1. Be2AlRh3 in P-3m1: PET-OMAD-S (machine-learned potential) average linear CTE at room temperature 9.571 10⁻⁶/K, mean Gruneisen parameter ⟨γ⟩ (300 K) 1.831, CP(T = 300 K) 130.02 J/(mol K), entropy at 298.15 K 140.04 J/(mol K)
2. α-Hg3S2Cl2 in I2_13, temperature: 300: PET-MAD, anharmonic (SCPH), at 300 K, on a structure that the potential relaxed and DFT didn't SCPH atomic volume at room temperature using a machine learning interatomic potential 27.09 Å3/atom, vibrational entropy at room temperature from SCPH with a machine-learning potential 304.5 J/(mol K) [experiment: volume = 25.52 Å³/atom (diffraction)]
3. cubic MgPd2Sn in Fm-3m: PBEsol, harmonic ratio of upper to lower edge frequency of the lowest phonon band gap (PBEsol, 1 if no gap) 1.09, E_ZPE from PBEsol phonons 25.7 meV/atom, vibrational entropy at 298 K (PBEsol) 156.8 J/(mol K), constant-volume heat capacity at 298 K (PBEsol, harmonic approximation) 95.2 J/(mol K)
4. HfNbC2 in P4/mmm: PET-OMAD-S (machine-learned potential) entropy at 298.15 K 75.88 J/(mol K)